{"compound": "Li2GeO3", "space_group": "#36", "method": "rVV10", "isotropic shear modulus [GPa]": 41.3, "isotropic Young's modulus [GPa]": 104, "isotropic Poisson's ratio": 0.265, "elastic constant C11 [GPa]": 129, "elastic constant C12 [GPa]": 47.9, "elastic constant C13 [GPa]": 47.7}
{"compound": "tetragonal NaBH4", "space_group": "#137", "method": "revPBE+D3", "isotropic shear modulus [GPa]": 13.5, "isotropic Young's modulus [GPa]": 33.8, "isotropic Poisson's ratio": 0.250}
{"compound": "filled skutterudite LaFe4Sb12", "lab value": "shear modulus 57 GPa (skutterudite, 298 K, 99% dense), Young's modulus 141 GPa (skutterudite, 298 K, 99% dense), Poisson's ratio 0.23 (skutterudite, 298 K, 99% dense)", "method": "r2SCAN+rVV10", "isotropic shear modulus [GPa]": 66.5, "isotropic Young's modulus [GPa]": 156, "isotropic Poisson's ratio": 0.171, "elastic constant C11 [GPa]": 197, "elastic constant C12 [GPa]": 19.9, "elastic constant C13 [GPa]": 19.9}
{"compound": "skutterudite IrAs3", "method": "vdW-DF3-opt2", "isotropic shear modulus [GPa]": 86.1, "isotropic Young's modulus [GPa]": 213, "isotropic Poisson's ratio": 0.234, "elastic constant C11 [GPa]": 260, "elastic constant C12 [GPa]": 70.3, "elastic constant C13 [GPa]": 70.3}
{"compound": "dhcp La", "space_group": "P63/mmc", "lab value": "shear modulus 14.9 GPa (dhcp), Young's modulus 36.6 GPa (dhcp, 300 K), Poisson's ratio 0.29 (polycrystal, 298 K)", "method": "HSE06", "isotropic shear modulus [GPa]": 14.5, "isotropic Young's modulus [GPa]": 36.4, "isotropic Poisson's ratio": 0.257, "elastic constant C11 [GPa]": 46.3, "elastic constant C12 [GPa]": 18.3, "elastic constant C13 [GPa]": 11.7}
{"compound": "cubic perovskite KMnF3", "space_group": "Pm-3m", "lab value": "shear modulus 30.96 GPa (perovskite, single crystal, 298 K, Hill average of single-crystal constants, ultrasonic pulse), Poisson's ratio 0.294 (perovskite, single crystal, 298 K, Hill average of single-crystal constants, ultrasonic pulse), C11 114.6 GPa (cubic, single crystal, Brillouin scattering), C12 40.5 GPa (cubic, single crystal, Brillouin scattering)", "method": "SCAN", "isotropic shear modulus [GPa]": 30.2, "isotropic Young's modulus [GPa]": 79.6, "isotropic Poisson's ratio": 0.318, "elastic constant C11 [GPa]": 132, "elastic constant C12 [GPa]": 43.5, "elastic constant C13 [GPa]": 43.5}
{"compound": "Cu3SbSe4", "space_group": "#121", "lab value": "shear modulus 19 GPa (298 K), Young's modulus 53 GPa (298 K), Poisson's ratio 0.3 (polycrystal, 96.6% dense, 295 K, from measured sound velocities)", "method": "BEEF-vdW", "isotropic shear modulus [GPa]": 19.0, "isotropic Young's modulus [GPa]": 51.0, "isotropic Poisson's ratio": 0.338, "elastic constant C11 [GPa]": 69.2, "elastic constant C12 [GPa]": 44.7, "elastic constant C13 [GPa]": 44.4}
{"compound": "perovskite KNiF3", "lab value": "shear modulus 45.6 GPa (VRH average of elastic constants of Rousseau et al.), Poisson's ratio 0.273 (perovskite, 298 K, Hill average of measured single-crystal constants, ultrasonic pulse)", "method": "r2SCAN+rVV10", "isotropic shear modulus [GPa]": 48.5, "isotropic Young's modulus [GPa]": 124, "isotropic Poisson's ratio": 0.280, "elastic constant C11 [GPa]": 182, "elastic constant C12 [GPa]": 50.0, "elastic constant C13 [GPa]": 50.0}
{"compound": "orthorhombic perovskite LaGaO3", "method": "HSE06", "isotropic shear modulus [GPa]": 89.5, "isotropic Young's modulus [GPa]": 230, "isotropic Poisson's ratio": 0.285, "elastic constant C11 [GPa]": 269, "elastic constant C12 [GPa]": 111, "elastic constant C13 [GPa]": 114}
{"compound": "TmZn", "space_group": "Pm-3m", "lab value": "shear modulus 38.1 GPa (single crystal, 300 K, Hill average of measured single-crystal elastic constants), Young's modulus 97 GPa (single crystal, 300 K, Hill average of measured single-crystal elastic constants), Poisson's ratio 0.27 (single crystal, 300 K, Hill average of measured single-crystal elastic constants), C11 103 GPa (300 K), C12 55.23 GPa (300 K)", "method": "r2SCAN", "isotropic shear modulus [GPa]": 41.6, "isotropic Young's modulus [GPa]": 105, "isotropic Poisson's ratio": 0.259, "elastic constant C11 [GPa]": 108, "elastic constant C12 [GPa]": 55.1, "elastic constant C13 [GPa]": 55.1}
{"compound": "half-Heusler TiCoSb", "space_group": "F-43m", "lab value": "Young's modulus 196 GPa (sound velocities)", "method": "r2SCAN+rVV10", "isotropic shear modulus [GPa]": 86.8, "isotropic Young's modulus [GPa]": 220, "isotropic Poisson's ratio": 0.269, "elastic constant C11 [GPa]": 297, "elastic constant C12 [GPa]": 89.5, "elastic constant C13 [GPa]": 89.5}
{"compound": "stolzite (PbWO4)", "method": "r2SCAN0", "isotropic shear modulus [GPa]": 27.1, "isotropic Young's modulus [GPa]": 72.9, "isotropic Poisson's ratio": 0.345, "elastic constant C11 [GPa]": 118, "elastic constant C12 [GPa]": 74.3, "elastic constant C13 [GPa]": 55.5}
{"compound": "orthorhombic CsPbBr3", "space_group": "#62", "lab value": "Young's modulus 15.8 GPa", "method": "rev-vdW-DF2", "remark": "it relaxed far from the starting structure", "isotropic shear modulus [GPa]": 6.55, "isotropic Young's modulus [GPa]": 17.5, "isotropic Poisson's ratio": 0.335, "elastic constant C11 [GPa]": 30.5, "elastic constant C12 [GPa]": 12.8, "elastic constant C13 [GPa]": 17.1}
{"compound": "NaVSi2O6", "space_group": "#15", "method": "HSEsol", "isotropic shear modulus [GPa]": 75.4, "isotropic Young's modulus [GPa]": 189, "isotropic Poisson's ratio": 0.255, "elastic constant C11 [GPa]": 231, "elastic constant C12 [GPa]": 99.1, "elastic constant C13 [GPa]": 57.9}
{"compound": "AlB2-type VB2", "space_group": "#191", "lab value": "Young's modulus 510 GPa", "method": "MS2", "isotropic shear modulus [GPa]": 262, "isotropic Young's modulus [GPa]": 608, "isotropic Poisson's ratio": 0.162, "elastic constant C11 [GPa]": 737, "elastic constant C12 [GPa]": 118, "elastic constant C13 [GPa]": 130}
{"compound": "CsMnBr3", "space_group": "#194", "method": "vdW-DF-cx", "isotropic shear modulus [GPa]": 8.33, "isotropic Young's modulus [GPa]": 21.3, "isotropic Poisson's ratio": 0.278, "elastic constant C11 [GPa]": 30.4, "elastic constant C12 [GPa]": 9.5, "elastic constant C13 [GPa]": 5.8}
{"compound": "stibnite-type Bi2S3", "lab value": "Young's modulus 41.5 GPa", "method": "optB88-vdW", "isotropic shear modulus [GPa]": 17.0, "isotropic Young's modulus [GPa]": 44.0, "isotropic Poisson's ratio": 0.291, "elastic constant C11 [GPa]": 41.6, "elastic constant C12 [GPa]": 22.7, "elastic constant C13 [GPa]": 19.9}
{"compound": "wurtzite BeO", "space_group": "P63mc", "lab value": "shear modulus 162 GPa (bromellite, isotropic average), Young's modulus 310 GPa (ceramic, 98% BeO), Poisson's ratio 0.26 (ceramic, 99.5% BeO), C11 460.6 GPa (single crystal, 300 K), C12 127 GPa (bromellite), C13 88.5 GPa (wurtzite, 298 K, ultrasonic)", "method": "r2SCAN", "isotropic shear modulus [GPa]": 167, "isotropic Young's modulus [GPa]": 402, "isotropic Poisson's ratio": 0.203, "elastic constant C11 [GPa]": 463, "elastic constant C12 [GPa]": 126, "elastic constant C13 [GPa]": 87.6}
{"compound": "FeOCl", "space_group": "#59", "method": "optB88-vdW", "isotropic shear modulus [GPa]": 25.1, "isotropic Young's modulus [GPa]": 62.7, "isotropic Poisson's ratio": 0.251, "elastic constant C11 [GPa]": 127, "elastic constant C12 [GPa]": 53.9, "elastic constant C13 [GPa]": 17.0}